Simulation summary

r²SCAN+D4 gives Ge2Cl (P-3m1) an electron band mass of 0.12 mₑ.
r²SCAN gives La2NiN2 (I4/mmm) a formation energy of -1.25 eV atom⁻¹.
r²SCAN+U predicts that Co2FeTaO6 (R3) has a formation energy of -2.05 eV atom⁻¹.
r²SCAN predicts that Gd3Co7Ni2B6 (Cmmm) (remark: the magnetic order is undecided) has a total magnetic moment per atom of 1.11 μ_B/atom.
PBEsol gives B2 RuAl (Pm-3m) an atomic volume of 13.2 Å^3/atom. In the lab, it shows a volume of 13.39 Å³/atom (diffraction).
PET-OMAD-S (machine-learned potential) predicts that KBrF4 (potassium tetrafluoridobromate(III)) (I4/mcm) has a bulk modulus B0 of 20 GPa.
PBEsol gives RbKBr2 (P4/mmm) a transverse wave speed cT in a polycrystalline solid of 1.544 km/s and a Debye temperature from elastic constants of 152.6 K.
PBE predicts that TiTa (Pm-3m) has a mass per unit volume of 10.84 g/cm³, an energy relative to the most stable decomposition products of 111 meV per atom, a cohesive energy of 6.60 eV atom⁻¹ and a D(EF) of 2.17 per eV per atom.
r²SCAN gives LuIn3 (Pm-3m) an atomic volume of 23.7 Å^3/atom. Experiment gives it a volume of 23.59 Å³/atom (diffraction).
r²SCAN+D4 gives MoTe2O7 (Pmn2_1) an atomic volume of 15.9 Å^3/atom. As measured, MoTe2O7 (P21/c) has a volume of 14.65 Å³/atom (diffraction).
r²SCAN gives NaLi5Sn2 (R3m) a smallest principal value of ħω_p of 4.32 eV, a fraction of incident solar radiation absorbed by a flat surface of 40 %, a plasmonic quality factor −ε1/ε2 at 633 nm of 0.37, a reflectance at 633 nm of 28 %, a 633 nm reflectivity contrast between light polarizations of 3 points and an intermediate-to-maximum principal plasma frequency ratio of 1.
PBE+D3(BJ) predicts that a sheet of beta-GaSe (P63/mmc) (1 layer) has an energy of cleavage of 0.30 J m-2.
HSEsol predicts that KNa2Zn3Sb3 (Cm) has a calculated direct gap Eg^dir of 1.26 eV and a mass per unit volume of 4.19 g/cm³.
r²SCAN+rVV10 gives demicheleite-(Cl) (bismuth thiochloride) a mass per unit volume of 5.81 g/cm³ and a cohesive energy of 3.13 eV atom⁻¹. In experiments on it, the density is 6.04 g/cm³ (298 K, X-ray).
r²SCAN gives Ni3Cu3Sn2 (P-6m2) a frequency of the lowest Γ-point optical mode (negative values denote imaginary frequencies) of 92.13 cm⁻¹.
HSE06 gives NaNbBr2Cl6 (P-1) a calculated direct gap Eg^dir of 2.47 eV.
r²SCAN predicts that Sr2PdGe2O7 (C2/c) has a mass per unit volume of 5.19 g/cm³ and a cohesive energy of 5.10 eV atom⁻¹.
PET-MAD, on a structure that it relaxed and DFT didn't gives the (001) surface of YTiSi (P4/nmm) a hydrogen adatom adsorption energy Ead predicted by an ML potential on its own relaxed structure of -0.23 eV.
r²SCAN gives HfFeSi (P-62m) a mass per unit volume of 9.82 g/cm³, an energy relative to the most stable decomposition products of 16 meV per atom, a cohesive energy of 5.90 eV atom⁻¹ and a D(EF) of 0.36 per eV per atom.
PBEsol predicts that NaAlSi3 (I4mm) has a calculated band gap of 0.00 eV.
an optimally tuned hybrid (PBE-based, with a spin-orbit correction) gives NaZn3GaO5 (P1) a calculated difference between the minimum direct gap and the fundamental gap with the optimally tuned hybrid functional of 0.00 eV.
PBEsol on HSE06 bands+SOC gives ScInN2 (P3m1) ((0001) in-plane biaxial strain of -3%) (remark: doubtful) a μp normal to the strained plane at 300 K of 1.064 cm2/V·s.
r²SCAN+rVV10 predicts that NaSi2N3 (Cmc2_1) has an atomic volume of 10.5 Å^3/atom. In experiments on it, the volume is 10.59 Å³/atom (293 K, diffraction).
r²SCAN gives Li5GeSi (R3m) a total magnetic moment per atom of 0.00 μ_B/atom.
r²SCAN predicts that Sr2CuO3 (Immm) has a formation energy of -2.33 eV atom⁻¹.
r²SCAN+rVV10 gives HfGeF8 (C2/c) a mass per unit volume of 5.12 g/cm³, an energy relative to the most stable decomposition products of 37 meV per atom and a cohesive energy of 5.10 eV atom⁻¹.
r²SCAN predicts that YTiSn (P4/nmm) (with the lattice vectors of YTiGe) (remark: doubtful: the average over energy may be far from the value at the Fermi level itself, and can even change the other way) has a DOS near EF (about ±0.2 eV) of 0.958 states/eV per atom.
PBE gives CrHf(BO3)2 (P-1) a calculated direct gap Eg^dir of 0.87 eV.
PBE gives Cs12S5F2 (C2/m) a mass per unit volume of 3.44 g/cm³, an energy relative to the most stable decomposition products of 53 meV per atom and a cohesive energy of 2.69 eV atom⁻¹.
PBE predicts that SnS2O7 (Cc) has a formation energy of -1.26 eV atom⁻¹.
r²SCAN gives Mo3Ru4Pd (P-6m2) a mass per unit volume of 11.52 g/cm³, an energy relative to the most stable decomposition products of 73 meV per atom, a cohesive energy of 5.74 eV atom⁻¹ and a D(EF) of 0.73 per eV per atom.
r²SCAN predicts that HoThAl4 (Immm) has a mass per unit volume of 6.43 g/cm³ and a D(EF) of 0.304 per eV per atom.